Computed values

Q: What does r²SCAN+U give for NaCaMn2(HPO4)2(PO4) in C2/c (at 600 K)?
A: The median mean free path of heat-carrying phonons is 8.1 nm, the median vg of heat-carrying phonons is 3.2 km/s and the median relaxation time of heat-carrying phonons is 2.2 ps.

Task: estimate the r²SCAN+rVV10 result for CsPuGeSe4 in P-1.
Answer: energy above the hull (EAH) 0.0 meV atom⁻¹, cohesive energy of the solid 4.02 eV atom⁻¹, mass per unit volume 5.84 g/cc and spin-orbit-corrected formation energy per atom -1.235 eV atom⁻¹

Task: estimate the HSE06 result for Bi2Ni2Sr in I4/mmm.
Answer: bandgap calculated with spin–orbit coupling (SOC) 0.00 eV

Q: What does HSE06 give for CeI4O12 in P42/n?
A: The calculated E_gap is 3.1 eV.

Task: estimate the r2SCAN result for BiGa2Pt3 in Cmcm.
Answer: reflectance at a wavelength of 450 nm 53 %, reflectance at a wavelength of 550 nm 57 %, reflectance at a wavelength of 633 nm 60 % and reflectance at a wavelength of 650 nm 61 %

Q: What does HSE06 give for Li2Rb2SeTe in P4mm?
A: The calculated E_gap is 3.1 eV.

Task: estimate the r²SCAN+rVV10 result for C16H34N6O4S2 in P-1.
Answer: energy offset between the first and second valence bands 0.11 eV

Q: What does r2SCAN give for a (110) slab of wolframite-type magnesium wolframate (terminated by 2 O over MgW)?
A: The surface energy is 1.0 J/m2.

Q: What does r2SCAN give for CsH2O8P2Sc in P21/c (+1.5% [100] uniaxial strain)?
A: The mean atomic volume is 13 Å³ per atom.
Measurements on unstrained CsH2O8P2Sc (P21/c) find a volume of 12.88 Å³/atom (295 K, diffraction).

Q: What does r²SCAN+U give for Li2WF6 in P42/mnm?
A: The ΘCW is 0.85 K.

Q: What does r²SCAN+U give for CrMnO4V in Imma?
A: The O 2p electron count per atom (filled states) is 5.1 and the DOS-weighted average of E − E_VBM over occupied O 2p states is -4.62 eV.

Q: What does r2SCAN give for Ag2PdSr5 in Pbam?
A: The unscreened plasma frequency is 2.58 eV, the Fermi-surface rms average of vF is 3.76 ×10⁵ m/s, the ρ0λ product is 29.2 ×10⁻¹⁶ Ω m², the minimum unscreened plasma frequency is 2.32 eV, the largest principal plasma frequency is 2.79 eV and the electrical resistivity times electron mean free path (ρ·λ) for transport along the best axis is 25.6 ×10⁻¹⁶ Ω m².

Q: What does r²SCAN+rVV10, with independent particles give for Ir2Te5 in P-1 (gap: HSE06)?
A: The thickness for OD 3 at 193 nm is 56 nm, the real part of the film's complex refractive index at 193 nm is 1.60 and the k_film(193 nm) is 1.93.

Task: estimate the r2SCAN result for LuMnO4V in P4122.
Answer: largest atom-resolved magnetic moment 3.98 μ_B, saturation magnetic polarisation Js 0.41 T and energy of the lowest non-ferromagnetic order relative to the ferromagnetic state -41 meV per magnetic atom

Task: estimate the r²SCAN+rVV10 result for a-Nb2O5-La2O3-TiO2 (molar ratio 31.5:29.8:38.7) (remark: a learned potential made the glass).
Answer: high-frequency dielectric constant 4.55 and static dielectric constant 25.9

Q: What does r²SCAN+rVV10 give for MnNbS4 in P2/m?
A: The principal EFG component Vzz at the Mn site is 2.14 ×10²¹ V/m², the ηQ(Mn) is 0.09, the magnitude of CQ(Mn) is 17.1 MHz, the highest Mn NQR frequency is 5.11 MHz, the principal EFG component Vzz at the Nb site is 5.66 ×10²¹ V/m² and the ηQ(Nb) is 0.29.

Q: What does r2SCAN give for RuSc2Sn in P4/mmm?
A: The absorptive part of the interband relative permittivity at 3 eV is 19 and the absorptive part of the interband relative permittivity at 5 eV is 9.4.

Task: estimate the r²SCAN+rVV10 result for BrCl2Cs3 in P-3m1.
Answer: conduction-band density-of-states effective mass 0.40 m0, effective density of states for electrons at T = 300 K 6.4e+18 cm^-3, energy offset of the second conduction band from the first 1.26 eV, effective hole mass 16 m0, effective hole mass for density of states calculations 19 m0 and effective density of states in the valence band at 300 K 2.1e+21 cm^-3

Task: estimate the r2SCAN result for MgRu4Ti3 in R-3m.
Answer: density of states within about 0.2 eV of the Fermi energy 0.641 states/eV per atom

Task: estimate the r²SCAN+U result for Mn3Fe3Te2O16 in P1.
Answer: conduction-band effective mass 2.50 m0

Task: estimate the r2SCAN result for In2NSc2 in R-3m.
Answer: resistivity ρ at 300 K 22 micro-ohm cm

Q: What does r²SCAN+rVV10 give for a MoP(10-10) (P-6m2)/SnO2(100) (P42/mnm) stack?
A: The minimum distance across the interface d_min is 1.59 angstrom and the interfacial dipole is -1.00 eV.

Task: estimate the r2SCAN result for CaIn4Ni in Pmma.
Answer: formation energy -0.3 eV atom⁻¹

Task: estimate the r²SCAN+rVV10 result for a SrCaSi(001) (Pnma)/Y2SiO5(11-1) (C2/c) stack.
Answer: work per unit area to separate the interface into two free surfaces 1.24 J/m2, minimum distance across the interface d_min 2.19 angstrom and interfacial dipole 0.70 eV